B (tetragonal boron-I, P42/nnm, 50 atoms per cell, single crystal, needle-like crystals) was studied experimentally, and its cell volume equals 387.3 Å³.
AgI (γ, zinc blende, F-43m, Z = 4, 298 K) was studied experimentally, and its cell volume equals 274.5 Å³.
CsTi2Cl7 (P2/c, 20 atoms per cell, diffraction) was studied experimentally, and its cell volume equals 523.1 Å³.
As measured, MnO (rock salt, Fm-3m, 8 atoms per cell) is found to have a cell volume of 87.65 Å³.